[experimental] K9Ni2O7 (P213, 72 atoms per cell, diffraction): conventional cell volume = 1299 Å³, or 18.04 Å³ per atom